Computed values

## NaScSe2 [#166]
DFT (PBEsol) results
bulk modulus K: 47 GPa

## Cs2NiFe(CN)6 [Fm-3m]
r²SCAN+rVV10 results
bulk modulus K: 68 GPa

## ZnHg3Se4 [#215]
PET-OMAD-S (machine-learned potential) results
bulk modulus K: 54 GPa

## CdHgSSe [P3m1]
PET-OMAD-S (machine-learned potential) results
bulk modulus K: 53 GPa

## HfRu3B [#221]
r2SCAN meta-GGA results
bulk modulus K: 260 GPa

## Al3BC [#194]
DFT (PBE) results
bulk modulus K: 143 GPa

## NiAl3 [#187]
DFT (PBEsol) results
bulk modulus K: 105 GPa

## rock-salt ZrN [Fm-3m]
DFT (PBEsol) results
bulk modulus K: 270 GPa
experiment: bulk modulus = 248 GPa

## zinc-blende AlAs [F-43m]
DFT (PBEsol) results
bulk modulus K: 72 GPa
experiment: bulk modulus = 78.1 GPa

## InAuPdGe [P3m1]
SevenNet-0 (machine-learned potential) results
remark: doubtful: it relaxed to a cell whose proportions differ from the given one's by over 8%
bulk modulus K: 91 GPa

## VRe4B3 [#140]
r2SCAN meta-GGA results
bulk modulus K: 368 GPa

## Hf4NbN5 [#166]
MACE-MPA-0 (machine-learned potential) results
bulk modulus K: 280 GPa

## NbWCo6 [P-6m2]
DFT (PBEsol) results
bulk modulus K: 289 GPa

## HgZn2S3 [#119]
PET-OMat-S (machine-learned potential) results
bulk modulus K: 61 GPa

## Gd2H4Te [#166]
r2SCAN meta-GGA results
bulk modulus K: 75 GPa

## Ru3OsAl4 [#229]
DFT (PBEsol) results
bulk modulus K: 229 GPa

## TaTiWC3 [#107]
PET-OMAD-S (machine-learned potential) results
bulk modulus K: 299 GPa

## BiPaO4 [#141]
r²SCAN+rVV10 results
bulk modulus K: 201 GPa

## TlCl [#198]
r²SCAN+rVV10 results
bulk modulus K: 9 GPa
experiment: TlCl (Pm-3m): bulk modulus = 23.8 GPa

## TaReCoGe [F-43m]
r2SCAN meta-GGA results
bulk modulus K: 238 GPa

## rock-salt BaTe [#225]
rev-vdW-DF2 results
bulk modulus K: 30 GPa
experiment: bulk modulus = 29.4 GPa (high-pressure x-ray diffraction)

## LiHf2TiN4 [#119]
r2SCAN meta-GGA results
bulk modulus K: 239 GPa

## Sn4Te3Se [Pm-3m]
DFT (PBEsol) results
bulk modulus K: 50 GPa

## WSiC2 [#156]
PET-MAD-S 1.6 (machine-learned potential) results
bulk modulus K: 242 GPa

## LiH [#225]
PET-OMAD-S (machine-learned potential) results
bulk modulus K: 37 GPa
experiment: bulk modulus = 33.7 GPa

## geikielite (MgTiO3)
DFT (PBEsol) results
bulk modulus K: 175 GPa
experiment: bulk modulus = 161 GPa (single crystal, high-pressure single-crystal X-ray diffraction)

## ZnNi2F6 [#162]
r²SCAN+rVV10 results
bulk modulus K: 121 GPa

## LaSc3As4 [#221]
DFT-LDA results
bulk modulus K: 87 GPa

## NdRh2Si2 [#139]
r2SCAN meta-GGA results
bulk modulus K: 151 GPa

## kesterite-type Cu2ZnSiTe4
r²SCAN+rVV10 results
bulk modulus K: 60 GPa

## 2H-SiC [P63mc], +0.5% biaxial strain in the (10-10) plane
DFT (PBEsol) results
bulk modulus K: 215 GPa
experiment: unstrained SiC (phase not stated): bulk modulus = 213.1 GPa (ceramic, hot-pressed, sample density 3.177 g/cm3, ultrasonic)

## chalcopyrite LiInTe2 [#122]
PET-OMAD-S (machine-learned potential) results
bulk modulus K: 27 GPa